DFT results

compound; space group; experiment; functional; formation energy [eV per atom]
LaCoSi; P4/nmm; -; DFT-PBE; -0.7
MgNb2O6; Pbcn; formation enthalpy -2.966 eV/atom (powder, DSC heat of reaction of MgO with Nb2O5); hybrid DFT (HSE06); -2.8